{"formula": "willemite-type Zn2GeO4", "experimental value": "volume 13.41 Å³/atom (diffraction)", "xc": "DFT (r2SCAN)", "volume [Å³ per atom]": 13.3}
{"formula": "Ti3SiC", "sg": "Pm-3m", "xc": "OFR2", "volume [Å³ per atom]": 13.8}